Calculations on Zn<sub>3</sub>O(SO<sub>4</sub>)<sub>2</sub> (P2<sub>1</sub>/m) with DFT-r2SCAN yield an atomic volume of 12.3 Å3/atom. In the lab, it shows a volume of 12.29 Å³/atom (diffraction).

Calculations on the nickel palladium selenide Ni<sub>3</sub>Pd<sub>2</sub>Se<sub>8</sub> (C2/m) with DFT-r2SCAN yield a D(E<sub>F</sub>) of 0.48 per eV per atom.

Calculations on the potassium lithium protactinium bromide KLi<sub>2</sub>PaBr<sub>8</sub> (C2/m) with r2SCAN+rVV10 yield a formation enthalpy of -1.64 eV atom⁻¹.

Calculations on NiPtCuAl intermetallic (F-43m) with DFT-r2SCAN yield an interband part of Im ε(ω) at a photon energy of 3 eV of 9.0 and an interband part of Im ε(ω) at a photon energy of 5 eV of 5.7.

Calculations on the (100) face of Au<sub>2</sub>Ag<sub>2</sub>SnBi intermetallic (I4mm) (4.1 Å thick layer) with DFT-PBEsol yield a work function of 3.84 eV.

With rVV10, we obtain for SnGeSb<sub>2</sub>Te<sub>5</sub> (R3m) a formation enthalpy of -0.14 eV atom⁻¹.

Calculations on the barium palladium oxide BaPdO<sub>3</sub> (R-3m) with DFT-r2SCAN yield an electron density-of-states effective mass of 5.1 m_0, an effective DOS N<sub>c</sub> (T = 300 K) of 2.9e+20 per cm³, an energy separation to the next conduction band of 0.52 eV, a m<sub>h</sub> of 2.8 m_0, a density-of-states mass m<sub>d</sub>* for holes of 4.5 m_0 and an effective density of states in the valence band at room temperature of 2.4e+20 per cm³.

Calculations on Ag<sub>3</sub>POS<sub>3</sub> (Cm) with mBEEF yield a hole effective mass (harmonic mean over directions) of 0.783 m_0.

Calculations on the copper molybdenum oxide Cu<sub>2</sub>MoO<sub>5</sub> (C2/m) with DFT-HSE06 yield a computed bandgap energy of 3.07 eV.

With r2SCAN+rVV10, we obtain for the CoGa (110)/cubic GeTe (100) interface a shortest interatomic distance across the interface of 2.57 angstrom and an interface dipole Δ of 0.876 eV.

With DFT-r2SCAN, we obtain for CaNi<sub>2</sub>AsP (I4mm) a Re(ε) at 633 nm of 3.4 and an ε″(633 nm) of 10.

Calculations on MnAl2WO8 (Cmmm) with r2SCAN+U yield a T<sub>CW</sub> of -20 K.